Computed values

[BEEF-vdW] hexagonal BaCF₂MnO₃ (space group P6₃/m, #176): calculated widest gap near the Fermi level = 2.448 eV, calculated gap between filled and empty levels = 2.448 eV
[DD-RSH-CAM] LiSrCuF6 (space group P312), Cl substituting for F, 1 in 18 (remark: doubtful): calculated widest gap near the Fermi level = 6.170 eV
[DFT-r2SCAN] trigonal CdPb₂STe₂ (space group P3̄m1, #164), neutral Te(Cd) defect, supercell size: 24 atoms: calculated widest gap near the Fermi level = 0.237 eV, calculated gap between filled and empty levels = 0.000 eV
[DFT-r2SCAN] hexagonal IORb₃ (space group P6₃/mmc, #194): calculated widest gap near the Fermi level = 1.354 eV, calculated gap between filled and empty levels = 1.354 eV
[HLE16] isokite (CaFMgO₄P), neutral V(P) defect, supercell size: 48 atoms: calculated widest gap near the Fermi level = 2.455 eV, calculated gap between filled and empty levels = 1.057 eV
[DFT-HSE06] monoclinic AlAsB₂P₂ (space group P2₁, #4): calculated widest gap near the Fermi level = 0.947 eV, calculated gap between filled and empty levels = 0.947 eV
[DFT-HSE06] triclinic Al₂As₅Ga₄P (space group P1, #1), neutral As(Al) defect (site 1 of 2), supercell size: 24 atoms: calculated widest gap near the Fermi level = 0.304 eV, calculated gap between filled and empty levels = 0.304 eV
[RS-DDH] Cs2ZnP2Se6 (space group P-1), Cl substituting for Se (site 1 of 6), 1 in 24 (remark: doubtful): calculated widest gap near the Fermi level = 1.545 eV
[DFT-HSE06] orthorhombic CaCuTe₃Y (space group Cmcm, #63), Mg(Cu) defect, substitution level 1/6: calculated widest gap near the Fermi level = 1.182 eV, calculated gap between filled and empty levels = 0.000 eV
[HISS] α-gallia (space group R3̄c, #167), As(Ga) defect, substitution level 1/16: calculated widest gap near the Fermi level = 3.611 eV, calculated gap between filled and empty levels = 3.611 eV [experimental value: undoped Ga2O3 (α, corundum, R-3c): band gap 5.1 eV]
[r2SCAN+D3(BJ)-ATM] trigonal ClH₂I₃Y₂ (space group P3m1, #156), neutral V(Y) defect (site 1 of 2), supercell size: 32 atoms (remark: doubtful: the moment doesn't fit the electron count, so bands are partly filled on this k-mesh): calculated widest gap near the Fermi level = 3.090 eV, calculated gap between filled and empty levels = 0.000 eV
[DFT-HSE06] CrCu₂Se₄, Bi(Cu) defect in a sheet, substitution level 1/8: calculated widest gap near the Fermi level = 0.522 eV, net spin moment of the cell = 2 μB, largest spin moment on one atom = 2.216 μB
[DFT-HSE06] 6H-carborundum, Mo(Si) defect (site 3 of 3), substitution level 1/24 (remark: doubtful): calculated widest gap near the Fermi level = 1.246 eV [experimental value: undoped SiC (6H, P63mc): band gap 3.0 eV (300 K)]
[DFT-HSE06] C40 chromium disilicide (space group P6₂22, #180), Cd(Si) defect, 4.17% Cd-doped: calculated widest gap near the Fermi level = 0.293 eV, calculated gap between filled and empty levels = 0.293 eV, net spin moment of the cell = 2 μB, largest spin moment on one atom = 1.584 μB [experimental value: undoped CrSi2 (P6222): band gap 0.3 eV (300 K)]
[DFT-HSE06] rhombohedral Cd₆HgS₄Se₃ (space group R3m, #160), Zn(Cd) defect (site 4 of 6), substitution level 1/18: calculated widest gap near the Fermi level = 1.351 eV, calculated gap between filled and empty levels = 1.351 eV
[DD-RSH-CAM] hexagonal lanthanum(III) bromide, O(Br) defect, 16.7% O-doped (remark: doubtful: a hybrid seldom loses a moment, so this one has probably kept a false state from its start): calculated widest gap near the Fermi level = 3.747 eV, calculated gap between filled and empty levels = 0.000 eV, net spin moment of the cell = 0.000 μB, largest spin moment on one atom = 0.000 μB [experimental value: undoped LaBr3 (P63/m): optical gap 5.4 eV (10 K, synchrotron luminescence excitation spectra)]
[revPBE0] trigonal S₆Se₄Sn₄Zr (space group P3m1, #156), P(S) defect (site 4 of 6), substitution level 1/18: calculated widest gap near the Fermi level = 1.628 eV, calculated gap between filled and empty levels = 1.628 eV, net spin moment of the cell = 1 μB, largest spin moment on one atom = 0.480 μB
[DD-RSH-CAM] KAuHgS2 (space group P-1), neutral Ar interstitial, 30-atom cell: calculated widest gap near the Fermi level = 3.252 eV, calculated gap between filled and empty levels = 3.252 eV
[DFT-HSE06] TlSbP2S6 (space group P21): calculated widest gap near the Fermi level = 3.038 eV, calculated gap between filled and empty levels = 3.038 eV [experimental value: band gap 2.34 eV (powder, diffuse reflectance)]
[RS-DDH] trigonal MoSe₂Te₆W₃ (space group P3m1, #156), neutral Heᵢ defect, supercell size: 36 atoms: calculated widest gap near the Fermi level = 0.733 eV, calculated gap between filled and empty levels = 0.733 eV
[DFT-HSE06] monoclinic AlRbS₂ (space group C2, #5), Zn(Al) defect (site 1 of 2), 25% Zn-doped: calculated widest gap near the Fermi level = 3.925 eV, calculated gap between filled and empty levels = 0.000 eV, net spin moment of the cell = 1 μB, largest spin moment on one atom = 0.151 μB
[GW (G0W0@r2SCAN)] monoclinic CdIn₄O₈Zn (space group C2/m, #12), neutral Oᵢ defect, supercell size: 28 atoms: calculated widest gap near the Fermi level = 1.688 eV, calculated gap between filled and empty levels = 1.688 eV
[PBEsol0] BaSnO3 (space group P4/mmm), under -3% of biaxial strain in the (001) plane: calculated widest gap near the Fermi level = 3.800 eV, calculated gap between filled and empty levels = 3.800 eV [experimental value: unstrained BaSnO3 (cubic perovskite, Pm-3m): band gap 2.97 eV (single crystal, 300 K, STEM-EELS)]
[optPBE-vdW] trigonal IrNaS₂ (space group P3̄m1, #164), neutral Liᵢ defect, supercell size: 36 atoms: calculated widest gap near the Fermi level = 1.040 eV, calculated gap between filled and empty levels = 0.000 eV
[PBE0] monoclinic Al₃In₄Sb₇ (space group Cm, #8), neutral Oᵢ defect, supercell size: 42 atoms: calculated widest gap near the Fermi level = 1.137 eV, calculated gap between filled and empty levels = 1.137 eV
[PBEsol+D3] monoclinic AlGa₅NP₅ (space group Pm, #6), neutral V(P) defect (site 5 of 5), supercell size: 24 atoms: calculated widest gap near the Fermi level = 0.248 eV, calculated gap between filled and empty levels = 0.000 eV
[DFT-r2SCAN] triclinic BeCd₃Te₆Zn₂ (space group P1, #1), neutral V(Te) defect (site 4 of 6), supercell size: 24 atoms: calculated widest gap near the Fermi level = 1.501 eV, calculated gap between filled and empty levels = 1.501 eV
[DD-RSH-CAM] rhombohedral Pb₄S₂SeTe (space group R3̄m, #166), neutral S(Se) defect, supercell size: 32 atoms: calculated widest gap near the Fermi level = 0.682 eV, calculated gap between filled and empty levels = 0.682 eV
[r2SCAN+rVV10] orthorhombic C2A (space group Fmmm, #69): calculated widest gap near the Fermi level = 4.120 eV, calculated gap between filled and empty levels = 4.120 eV
[DFT-HSE06] orthorhombic GeHf₂O₈Si (space group Cmmm, #65), neutral Hᵢ defect, supercell size: 24 atoms: calculated widest gap near the Fermi level = 2.974 eV, calculated gap between filled and empty levels = 0.000 eV
[DFT-HSE06] trigonal zinc(II) sulfide (space group P3m1, #156), Ru(Zn) defect (site 5 of 8), substitution level 1/24 (remark: doubtful): calculated widest gap near the Fermi level = 0.771 eV [experimental value: undoped ZnS (zinc blende, F-43m): band gap 3.68 eV (direct, bulk)]
[DFT-r2SCAN] MgAl2GeN4 (space group Pm), As substituting for N (next to 1 Al, 1 Ge and 2 Mg), 1 in 16: calculated widest gap near the Fermi level = 1.207 eV, calculated gap between filled and empty levels = 1.207 eV